hybrid DFT (HSE06) gives Na4(OCN)I3 [Pnma] a calculated least direct gap of 4.52 eV and a calculated band gap with spin-orbit coupling of 4.27 eV.

hybrid DFT (HSE06) predicts that Rb4TiO4 (rubidium titanium oxide) [P-1] has a calculated least direct gap of 4.41 eV and a calculated band gap with spin-orbit coupling of 4.31 eV.

hybrid DFT (HSE06) gives PbGe2I6 [R-3m] a calculated least direct gap of 2.54 eV, a calculated band gap with spin-orbit coupling of 2.28 eV and a calculated least direct gap with spin-orbit coupling of 2.28 eV.

DFT (r2SCAN) gives monazite-type BiPO4 [P21/c] a calculated least direct gap of 4.53 eV and a calculated band gap with spin-orbit coupling of 3.74 eV. In experiments on BiPO4 (P21/c), the band gap is 3.92 eV (powder, diffuse reflectance).

hybrid DFT (HSE06) predicts that CoTi3Se6 (cobalt titanium selenide) [R-3] has a calculated least direct gap of 0.59 eV.

hybrid DFT (HSE06) gives Sr3VO4N [P21/c] a calculated least direct gap of 4.24 eV.

hybrid DFT (HSE06) predicts that MgTi2O2(PO4)2 [P21/c] has a calculated least direct gap of 5.27 eV, a density of 3.26 g/cm³ and an energy above competing phases of -6 meV/atom. Experiment gives it a band gap of 3.37 eV (powder, diffuse reflectance).

hybrid DFT (HSE06) gives AgBiW2O8 [I-4] a calculated least direct gap of 4.00 eV, a calculated band gap with spin-orbit coupling of 3.22 eV and a calculated least direct gap with spin-orbit coupling of 3.32 eV.

hybrid DFT (HSE06) predicts that SrC2O2N2 [Cc] has a calculated least direct gap of 5.49 eV and a calculated band gap with spin-orbit coupling of 5.45 eV.

hybrid DFT (HSE06) predicts that CsHgInF6 [Imma] has a calculated least direct gap of 3.96 eV, a calculated band gap with spin-orbit coupling of 3.85 eV and a calculated least direct gap with spin-orbit coupling of 3.85 eV.

hybrid DFT (HSE06) predicts that Ba3TeS2 [P-3m1] has a calculated least direct gap of 2.64 eV, a calculated band gap with spin-orbit coupling of 2.04 eV and a calculated least direct gap with spin-orbit coupling of 2.53 eV.

hybrid DFT (HSE06) predicts that Sr3Ir2O7 [P2/c] has a calculated least direct gap of 1.34 eV. Experiment gives Sr3Ir2O7 (I4/mmm) a smallest direct gap of 0.3 eV (single crystal, 10 K, optical conductivity from ab-plane reflectivity).

hybrid DFT (HSE06) predicts that Cs2UTeI5 [I4mm] has a calculated least direct gap of 1.27 eV.

DFT (r2SCAN) predicts that AgCrSe2 (silver chromium selenide) [R-3m] has a calculated least direct gap of 1.36 eV. Measurements on AgCrSe2 (R3m) find a smallest direct gap of 0.84 eV (film, 100 nm, optical absorption edge).

hybrid DFT (HSE06) gives CsK2SrCl5 (cesium potassium strontium chloride) [Immm] a calculated least direct gap of 5.94 eV and a calculated band gap with spin-orbit coupling of 5.90 eV.

hybrid DFT (HSE06) gives SiS [Cmcm] a calculated least direct gap of 0.86 eV.

DFT (r2SCAN) predicts that KAsSe2 [Cc] has a calculated least direct gap of 1.93 eV.

hybrid DFT (HSE06) gives C6H8B2O4 [P-1] a calculated least direct gap of 4.19 eV and a calculated band gap with spin-orbit coupling of 4.00 eV.

hybrid DFT (HSE06) predicts that rocksalt CaS [Fm-3m] has a calculated least direct gap of 4.30 eV. Experiment gives it a smallest direct gap of 5.3 eV.

DFT (r2SCAN) predicts that Ta2CoIrGe2 [Pm] has a calculated least direct gap of 1.29 eV and a calculated band gap with spin-orbit coupling of 1.08 eV.

hybrid DFT (HSE06) predicts that CaPb2PuO6 (calcium lead plutonium oxide) [P21/c] has a calculated least direct gap of 2.38 eV.

hybrid DFT (HSE06) gives GaNbO4 (gallium niobium oxide) [I-4] a calculated least direct gap of 6.62 eV and a calculated band gap with spin-orbit coupling of 6.62 eV.

hybrid DFT (HSE06) gives AgCu2AsTe4 [I-42m] a calculated least direct gap of 0.12 eV and a calculated band gap with spin-orbit coupling of 0.00 eV.

r2SCAN+rVV10 predicts that Tl3BiNp2S6 (thallium bismuth neptunium sulfide) [C2/m] has a calculated least direct gap of 0.47 eV.

hybrid DFT (HSE06) gives PdSO4 [Cc] a calculated least direct gap of 3.09 eV and a calculated band gap with spin-orbit coupling of 3.00 eV.

hybrid DFT (HSE06) predicts that K2PuS3 (potassium plutonium sulfide) [C2/m] has a calculated least direct gap of 1.78 eV.

r2SCAN+U predicts that NaMgNpCl6 (sodium magnesium neptunium chloride) [P-31c] has a calculated least direct gap of 2.94 eV and a calculated band gap with spin-orbit coupling of 2.74 eV.

hybrid DFT (HSE06) predicts that SrLaAuTe3 (strontium lanthanum gold telluride) [Cmcm] has a calculated least direct gap of 1.62 eV, a calculated band gap with spin-orbit coupling of 1.20 eV and a calculated least direct gap with spin-orbit coupling of 1.40 eV.

r2SCAN+U predicts that RbNpCl6 (rubidium neptunium chloride) [P-31c] has a calculated least direct gap of 1.49 eV and a calculated band gap with spin-orbit coupling of 1.19 eV.

r2SCAN+rVV10 predicts that Y2ZrGeSe6 [C2/m] has a calculated least direct gap of 1.70 eV.

hybrid DFT (HSE06) gives KBa2ReN4 [P21] a calculated least direct gap of 3.66 eV, a calculated band gap with spin-orbit coupling of 3.64 eV and a calculated least direct gap with spin-orbit coupling of 3.66 eV.

DFT (r2SCAN) predicts that KMgCl2F [P4/mmm] has a calculated least direct gap of 6.19 eV.